{"formula": "TlNaBr3", "sg": "C2/c", "xc": "r²SCAN+rVV10", "mean atomic volume [A^3/atom]": 31.5}
{"formula": "Bi2Se3", "sg": "Pnma", "xc": "HSE06+D3", "mean atomic volume [A^3/atom]": 26.6, "experimental value": "volume 28.11 Å³/atom (diffraction)"}
{"formula": "In3Al2P2Bi3", "sg": "R3m", "xc": "DFT (LDA)", "mean atomic volume [A^3/atom]": 29.7}
{"formula": "Al3Pd2Sr4", "sg": "C2/m", "xc": "DFT (r2SCAN)", "mean atomic volume [A^3/atom]": 28.4}
{"formula": "Mg4CdZnO6", "sg": "P-3m1", "xc": "AM05", "mean atomic volume [A^3/atom]": 10.2}
{"formula": "InSc2ZnN", "sg": "P4/mmm", "xc": "N12", "mean atomic volume [A^3/atom]": 16.3}
{"formula": "BSiPN4", "sg": "R3", "xc": "PET-OMat-S (machine-learned potential)", "mean atomic volume [A^3/atom]": 11.9}
{"formula": "HoPrNa2Se4", "sg": "P2/m", "xc": "r²SCAN+rVV10", "mean atomic volume [A^3/atom]": 26.1}
{"formula": "ZnAgTe2", "sg": "Amm2", "xc": "PET-OMAD-S (machine-learned potential)", "mean atomic volume [A^3/atom]": 29.0}
{"formula": "SnOsNbLi", "sg": "F-43m", "xc": "MACE-MPA-0+D3(BJ) (machine-learned potential)", "mean atomic volume [A^3/atom]": 15.4}
{"formula": "NiCoZr2", "sg": "P21/m", "case": "(001) in-plane biaxial strain of +1%", "xc": "MACE-MPA-0 (machine-learned potential)", "mean atomic volume [A^3/atom]": 16.7}
{"formula": "WRb2OCl5", "sg": "I4mm", "case": "uniaxially strained by +1.5% along [001]", "xc": "DFT-PBEsol", "mean atomic volume [A^3/atom]": 26.4}
{"formula": "ordered Mg0.5Cd0.5S0.75Se0.25", "sg": "Pmmm", "xc": "DFT (LDA)", "mean atomic volume [A^3/atom]": 19.1}
{"formula": "Ru3Ni3Ge2Si2", "sg": "Cm", "xc": "PET-OMat-S (machine-learned potential)", "mean atomic volume [A^3/atom]": 14.1}
{"formula": "FeU3P6O24", "sg": "R3", "xc": "r²SCAN+U", "mean atomic volume [A^3/atom]": 16.1}
{"formula": "Pa2CmO6", "sg": "P-3m1", "xc": "DFT (r2SCAN)", "mean atomic volume [A^3/atom]": 13.7}
{"formula": "LaCdPb", "sg": "P63mc", "xc": "OFR2", "mean atomic volume [A^3/atom]": 27.9}
{"formula": "Be2(BO3)(OH)", "sg": "Pbca", "xc": "HSE06+D3", "mean atomic volume [A^3/atom]": 8.0, "experimental value": "volume 8.25 Å³/atom (diffraction)"}
{"formula": "WMo7", "sg": "Cmmm", "xc": "hybrid DFT (HSE06)", "mean atomic volume [A^3/atom]": 15.5}
{"formula": "Sn2CGe", "sg": "P63mc", "case": "(10-10) in-plane biaxial strain of -2.4%", "xc": "PET-OMat-S (machine-learned potential)", "mean atomic volume [A^3/atom]": 22.2}
{"formula": "Pd5RhFe6", "sg": "Immm", "xc": "DFT (r2SCAN)", "mean atomic volume [A^3/atom]": 13.7}
{"formula": "NiPtZr2Ge2", "sg": "R3m", "xc": "DFT (r2SCAN)", "mean atomic volume [A^3/atom]": 18.2}
{"formula": "BaPbAl4O8", "sg": "Pm", "xc": "DFT (LDA)", "mean atomic volume [A^3/atom]": 14.0}
{"formula": "A15 AuTa3", "case": "uniaxially strained by +1.2% along [110]", "xc": "EAM (force field)", "mean atomic volume [A^3/atom]": 19.0, "experimental value": "unstrained AuTa3 (Pm-3n): volume 17.78 Å³/atom (diffraction)"}
{"formula": "MoNa3O3F3", "sg": "R3", "xc": "DFT (r2SCAN)", "mean atomic volume [A^3/atom]": 13.1, "experimental value": "volume 13.31 Å³/atom (diffraction)"}
{"formula": "NiAlGe", "sg": "F-43m", "xc": "DFT (LDA)", "mean atomic volume [A^3/atom]": 14.1}
{"formula": "Ta3Ni4", "sg": "I4/mmm", "case": "+1.6% biaxial strain in the (110) plane", "xc": "SevenNet-l3i5 (machine-learned potential)", "mean atomic volume [A^3/atom]": 14.2}
{"formula": "SnPdTi6", "sg": "Pm-3", "xc": "DFT (r2SCAN)", "mean atomic volume [A^3/atom]": 16.9}
{"formula": "Ir6CrMo", "sg": "P4/mmm", "xc": "DFT-PBEsol", "mean atomic volume [A^3/atom]": 13.9}
{"formula": "CuCrO2", "sg": "P63/mmc", "case": "-1.5% biaxial strain in the (0001) plane", "xc": "rigid-ion Morse (force field)", "mean atomic volume [A^3/atom]": 10.9, "experimental value": "unstrained CuCrO2 (P63/mmc): volume 10.92 Å³/atom (diffraction)"}
{"formula": "GaNi2Hf2Sb", "sg": "I-42d", "xc": "DFT (r2SCAN)", "mean atomic volume [A^3/atom]": 17.7}
{"formula": "Ti3Fe8In", "sg": "R3m", "xc": "DFT (r2SCAN)", "mean atomic volume [A^3/atom]": 13.6}